Computed values

Calculations on rhombohedral Sn₃NO₄F₃ (space group #146) (at 10 GPa) with rev-vdW-DF2 yield a calculated Eg of 0.8 eV.

With r²SCAN, we obtain for InAl4N2P3 (space group R3m) (+3% biaxial strain in the (10-10) plane) a lowest optical phonon frequency at Γ (imaginary shown as negative) of 62.50 cm⁻¹.

With r²SCAN, we obtain for a Ca–F defect pair (CaGa–FN) in alpha-GaN a binding energy of the complex (positive if bound) for Ca_{Ga}⁻ + F_{N}²⁺ -> (Ca_{Ga}–F_{N})⁺ of 1.91 eV and a binding energy of the complex (positive if bound) for Ca_{Ga}⁻ + F_{N}⁰ -> (Ca_{Ga}–F_{N})⁻ of 1.06 eV.

Calculations on orthorhombic calcium manganese aluminum selenide (Ca₂MnAlSe₅) (space group #36) with r²SCAN yield a shear modulus of elasticity of 19.6 GPa, an elastic modulus of 51.1 GPa, a Poisson ratio of 0.31, a ρ_calc of 4.30 g/cm³, a bulk modulus of 43.5 GPa and a universal anisotropy index A^U of 1.5.

With HSE, we obtain for tetragonal Ti₃ReAu₂ intermetallic (space group #123) a magnetic moment of 0.1 Bohr magnetons per atom.

Experiment gives Ni15Te12O34Cl10 (P-1) a volume of 14.78 Å³/atom (293 K, diffraction). Calculations on Ni15Te12O34Cl10 (space group P-1) with r2SCAN+U yield an atomic volume of 15 Å³ per atom.

Calculations on tetragonal ScMnCu₄In₂ intermetallic (space group #123) with r²SCAN yield a ρλ product along the least favorable axis of 16.7 ×10⁻¹⁶ Ω m² and a charge-current spin polarization Pj of 2 %.

Calculations on orthorhombic francium nickel cobalt fluoride (FrNiCoF₆) (space group #74) with r2SCAN+U yield an average vibrational frequency of the francium atoms of 40 cm⁻¹, an average vibrational frequency of the nickel atoms of 239 cm⁻¹, an average vibrational frequency of the cobalt atoms of 281 cm⁻¹ and an average vibrational frequency of the fluorine atoms of 281 cm⁻¹.

With GGA-PBEsol, we obtain for B19 TiAu (space group Pmma) (-3% biaxial strain in the (100) plane, other dimensions held) a magnetic moment of 0.2 Bohr magnetons per atom.

With r²SCAN, we obtain for tetragonal SrMgPd₂Zn intermetallic (space group #119) a K0 of 69 GPa.

Calculations on MgVPt6 (space group P4/mmm) with r2SCAN+SOC yield an orbital moment of V for c-axis magnetisation of 0.066 Bohr magnetons and a μ_orb of V (spins ∥ a) of 0.052 Bohr magnetons.

When unstrained Mg2SiO4 (olivine) is measured, the refractive index is 1.651 (at 589 nm, mean index). Calculations on trigonal Mg₂SiO₄ (space group #164) (uniaxially strained by +2.4% along [11̄00]) with r²SCAN yield a lowest optical phonon frequency at Γ (imaginary shown as negative) of 154.7 cm⁻¹, an average high-frequency dielectric constant of 2.705 and a long-wavelength index of refraction (isotropic average) of 1.645.

With r²SCAN, we obtain for orthorhombic Ta₃Rh₃Pd₂ intermetallic (space group #47) a bare Drude plasma energy of 4.44 eV, a smallest eigenvalue of the unscreened plasma frequency tensor of 3.53 eV, a lowest plasmon excitation energy of 10.04 eV, a solar absorptance αs (opaque) of 37 %, a visible light transmittance of a 10 nm film of 13 % and a hyperbolic bandwidth of 0.00 eV.

With r²SCAN, we obtain for tetragonal lanthanum manganese ruthenium arsenide (LaMnRuAs₂) (space group #119) a Mn quadrupolar coupling constant CQ (absolute value) of 24.6 MHz, a highest zero-field quadrupole resonance frequency of the Mn nuclei of 7.32 MHz, a Vzz(Ru) of 5.00 ×10²¹ V/m², an asymmetry parameter of the electric field gradient at Ru of 0.10, a Ru quadrupolar coupling constant CQ (absolute value) of 55.6 MHz and a highest zero-field quadrupole resonance frequency of the Ru nuclei of 16.7 MHz.

With r²SCAN, we obtain for cubic molybdenum iron platinum nitride (Mo₃FePtN) (space group #198) an elastic constant C11 of 398 GPa, an elastic constant C12 of 219 GPa and an elastic constant C44 of 127 GPa.

With optB88-vdW, we obtain for BaZnGaSn2 (space group I-4m2) (remark: doubtful: it includes the strain energy of another functional's geometry) a ΔEf of -0.4 eV/atom.

Calculations on MoVTe4 (space group P-6m2) with r2SCAN+rVV10 yield a lowest optical phonon frequency at Γ (imaginary shown as negative) of 22.74 cm⁻¹.

With r²SCAN, we obtain for a neutral Ag-on-Se antisite defect (AgSe) in tetragonal silver aluminum selenide (AgAlSe₂) (space group #115) (supercell of 32 atoms) a net spin magnetic moment per cell of 1 Bohr magnetons and a maximum local spin moment of 0.117 Bohr magnetons.

Calculations on monoclinic NiCu₂Al₂ intermetallic (space group #15) with r²SCAN yield an optical dielectric constant (real part, 633 nm) of 0.70 and an imaginary part of the dielectric function at 633 nm of 11.

With HSE06+SOC, we obtain for p-type conduction in trigonal magnesium indium aluminum fluoride (MgInAlF₆) (space group #149) a Seebeck coefficient at 600 K and a carrier concentration of 1e+18 cm⁻³ of 721 μV/K, a Seebeck coefficient at 600 K and a carrier concentration of 1e+19 cm⁻³ of 523 μV/K, a Seebeck coefficient at 600 K and a carrier concentration of 1e+20 cm⁻³ of 327 μV/K and a Seebeck coefficient at 600 K and a carrier concentration of 1e+21 cm⁻³ of 150 μV/K.

Calculations on monoclinic MgPd₃Au intermetallic (space group #15) with r²SCAN yield a small-sphere absorption in water over the 400–700 nm range of 19 μm²/μm³ and a small-sphere absorption in water over the 700–1350 nm range of 5.2 μm²/μm³.

With r2SCAN+U and HSE06, we obtain for tetragonal strontium lanthanum iron oxide (SrLa₂Fe₂O₇) (space group #107) a largest ωLO among the polar modes of 717 cm⁻¹.

Calculations on cubic Sr₂AuHg intermetallic (space group #225) (species: Cd Mg Pd Sr Zn) with r2SCAN+rVV10 yield an energy given off on taking up solid Sr of 0.18 eV per Sr atom, a first-stage gravimetric Sr uptake capacity of 15.3 %, an energy given off on taking up solid Zn of 0.19 eV per Zn atom and a first-stage gravimetric Zn uptake capacity of 11.4 %.

Calculations on Ag3GeBr2F6 (space group C2/m) with r²SCAN yield a ΔEf of -1.6 eV/atom.

With r²SCAN, we obtain for orthorhombic ZnGeN₂ a lattice thermal conductivity along the a axis at 300 K from the Boltzmann transport equation with r2SCAN of 61.87 W/(m K), a lattice thermal conductivity along the b axis at 300 K (BTE, r2SCAN) of 63.82 W/(m K), a c-axis lattice thermal conductivity at 300 K from the Boltzmann transport equation with r2SCAN of 66.41 W/(m K), a κ-weighted median phonon MFP (r2SCAN, BTE, 300 K) of 470.3 nm, a lattice contribution to the thermal conductivity at 300 K (directional average, single isotope per element, r2SCAN + BTE) of 69.13 W/(m K) and a proportion of heat-carrying phonon scattering due to four-phonon interactions in an r2SCAN BTE calculation at 300 K of 3.7 %.

Calculations on monoclinic barium gold bismuth arsenide (BaAu₂BiAs) (space group #11) with r2SCAN+rVV10 yield an optical dielectric constant (real part, 633 nm) of 3.5 and an imaginary part of the dielectric function at 633 nm of 17.

Calculations on triclinic Nb₃V₄Fe₂ intermetallic (space group #2) with r²SCAN yield a ρλ product along the least favorable axis of 19.4 ×10⁻¹⁶ Ω m² and a charge-current spin polarization Pj of -47 %.

Calculations on cubic actinium manganese gallium oxide (AcMn₃Ga₄O₁₂) (space group #204) with r2SCAN+U shifted to the HSE06 gap yield a direct absorption onset at α = 10 μm⁻¹ of 4.63 eV, an α at 589 nm (direct transitions only) of 0.00 per μm and an ideal solar cell efficiency η (thickness L = 0.5 μm, direct absorption) of 0.0 %.

Calculations on tetragonal HfZr₄Cu intermetallic (space group #123) (with the lattice vectors of HfZr₄Ag) with PET-OMAD-S (machine-learned potential) yield a lowest optical phonon frequency at Γ (imaginary shown as negative) of 53.85 cm⁻¹.

With r²SCAN, we obtain for tetragonal Au₂ZnGeTe₄ (space group #82) a lowest optical phonon frequency at Γ (imaginary shown as negative) of 18.73 cm⁻¹.

With r2SCAN+SOC, we obtain for rhombohedral ordered Hg₀.₅Cd₀.₅S (space group #160) (remark: The undoped crystal's own electrons and holes change the coefficient by 10 μV/K or more up to 10¹⁸ per cm³ at 600 K and up to 10¹⁹ at 900 K, and the second set's often at heavier doping and lower temperature too. Those values, of which some even have their sign reversed, hang on the gap, and on giving electrons and holes the same relaxation time. r2SCAN usually makes a gap too narrow. HSE06 gives these bands a gap of 1.11 eV) a Seebeck coefficient at zero doping and T = 300 K of -680 μV/K, a Seebeck coefficient at zero doping and T = 600 K of -316 μV/K and a Seebeck coefficient at zero doping and T = 900 K of -198 μV/K.

Calculations on Co₀.₇₅Sc₀.₁B₀.₁₅ metallic glass with r²SCAN (remark: a learned potential made the glass) yield a volumetric mass density of 7.557 g/cm³ and an energy of formation from the elements of -0.036 eV/atom.